Computed values

| Crystal | Symmetry | System | Theory | Remark | Result | expt. |
|---|---|---|---|---|---|---|
| RbCeNbO5 | C2/c, no. 15 | - | r2SCAN | - | energy above the convex hull 91 meV per atom; cohesive energy (E_coh) 6.18 eV/atom; D_calc 4.49 g/cm3 | - |
| Pt5Se4(001) on potassium magnesium hydride (110) | - | - | r²SCAN+rVV10 | - | minimum interfacial distance 1.64 Å; interface dipole 1.79 eV | - |
| Cu2S2O7 | C2/c | - | r2SCAN | - | Vzz(Cu) -7.32 ×10²¹ V/m²; ηQ(Cu) 0.83; abs(CQ) for Cu 38.9 MHz; maximum copper nuclear quadrupole resonance (NQR) frequency 21.6 MHz; Vzz(S) 6.82 ×10²¹ V/m²; ηQ(S) 0.41 | - |
| CoSb3 | Im-3 | - | PBE+D3 | - | lattice constant a 9.002 Å | a = 9.039 Å |
| AsNS2F6 | C2/m, no. 12 | at 0.5 GPa | PET-OMat-S+D3(BJ) (machine-learned potential) | - | lowest zone-centre optic mode frequency (negative when imaginary) 45.90 cm^-1 | - |
| RbLaSiSe4 | P2_1, no. 4 | - | r²SCAN+rVV10 | - | energy above the convex hull 0.0 meV per atom; cohesive energy (E_coh) 4.47 eV/atom; D_calc 4.52 g/cm3 | - |
| Cr2O5 | Pmmn, no. 59 | - | r²SCAN+U+rVV10 | - | Vzz(Cr) 10.7 ×10²¹ V/m²; ηQ(Cr) 0.50; abs(CQ) for Cr 38.8 MHz; maximum chromium nuclear quadrupole resonance (NQR) frequency 20.2 MHz | - |
| amorphous Nb2O5 | - | interstitial Cl, mean over sites | HSE06 | this method failed its lab check; a learned potential made the glass | effective correlation energy U_eff at q = 0 -1.30 eV | - |
| BaGa2Se4 | Cccm | Se on Ga's site | r²SCAN+rVV10 with HSE06 band edges | - | PL FWHM (300 K, hole capture, initial charge -1) 0.37 eV | - |
| CsTlBr2 | R-3m | - | r²SCAN+rVV10 | - | energy above the convex hull 48 meV per atom; cohesive energy (E_coh) 2.98 eV/atom; D_calc 5.02 g/cm3; formation enthalpy with spin-orbit coupling -1.415 eV/atom | - |
| C10H17Cl5ORuS2 | P-1, no. 2 | - | r²SCAN+rVV10 | - | abs(CQ) for O 0.408 MHz; maximum oxygen nuclear quadrupole resonance (NQR) frequency 0.122 MHz | - |
| murdochite-type Mg6MnO8 | - | - | Boltzmann equation in the hybrid HSE06 | - | relative coherence contribution to the lattice thermal conductivity at room temperature (BTE, HSE06) 4.20 %; mean relative phonon linewidth at room temperature (HSE06) 1.0 % | - |
| Mn2FeNi4Cd4 | P4/mmm, no. 123 | - | r2SCAN | - | maximum local moment m_max 3.74 Bohr magnetons; spontaneous magnetization 0.81 T; absolute DOS spin polarization at EF 23 %; energy change from FM to the most stable non-FM ordering 9 meV per magnetic atom | - |
| Ni2H | P-3m1, no. 164 | - | r2SCAN | - | interband part of Im ε(ω) at a photon energy of 3 eV 8.1; interband part of Im ε(ω) at a photon energy of 5 eV 4.5 | - |
| TaSn2 | I4/mcm, no. 140 | - | r2SCAN | - | 5d-projected electron count per Ta site in the occupied bands 4.1; normalized first moment of the occupied Ta 5d projected density of states about EF -2.12 eV; 5s-projected electron count per Sn site in the occupied bands 1.4; normalized first moment of the occupied Sn 5s projected density of states about EF -7.15 eV; 5p-projected electron count per Sn site in the occupied bands 2.6; normalized first moment of the occupied Sn 5p projected density of states about EF -2.95 eV | - |
| BaMo2F8 | Immm, no. 71 | - | r²SCAN+U | - | Vzz(Ba) 5.54 ×10²¹ V/m²; ηQ(Ba) 0.36; abs(CQ) for Ba 31.6 MHz; maximum barium nuclear quadrupole resonance (NQR) frequency 16.1 MHz; Vzz(Mo) -4.10 ×10²¹ V/m²; ηQ(Mo) 0.07 | - |
| MgHgSe2 | P-4m2, no. 115 | Li incorporated on the Hg sublattice (LiHg), under the most favorable growth conditions for the defect | r²SCAN+rVV10 with HSE06 band edges | - | formation energy at the VBM for charge state +1 0.69 eV; formation energy at the VBM for charge state -1 1.13 eV | - |
| TiTaSi | P-62m, no. 189 | - | r2SCAN | - | Fermi-level DOS including spin-orbit effects 0.62 per eV per atom; E_coh (SOC) 6.26 eV/atom | - |
| Ba2MgCu | R3m, no. 160 | - | LDA | - | electronic DOS in a window of about ±0.2 eV centered on the Fermi energy 0.853 states/eV per atom; average Fermi velocity 3.767 10⁵ m/s | - |
| Li2PaO3 | Cmmm, no. 65 | - | HSE06 | - | computed energy band gap 1.58 eV | - |
| Heusler Au2TiIn | - | - | r2SCAN | - | nearest-neighbour bond length d(Au–In) 2.86 Å; nearest-neighbour bond length d(Au–Ti) 2.86 Å | - |
| Ca3AlO4F | I4/mcm, no. 140 | - | r²SCAN+D3(BJ)-ATM | - | static relative permittivity 23.9 | - |
| β-Ta | P42/mnm | - | r2SCAN | - | D_calc 16.30 g/cm3; energy relative to the most stable decomposition products -10 meV per atom; cohesive energy (E_coh) 7.97 eV/atom; density of states at the Fermi energy 0.69 per eV per atom | density 16.326 g/cm³ (β); Ta (Im-3m): cohesive energy 186.9 kcal/mol |
| V4Rh4Co | I4/mmm, no. 139 | (001) facet, d_slab = 7.3 Å | r2SCAN | - | surface energy γ 2.86 J/m2 | - |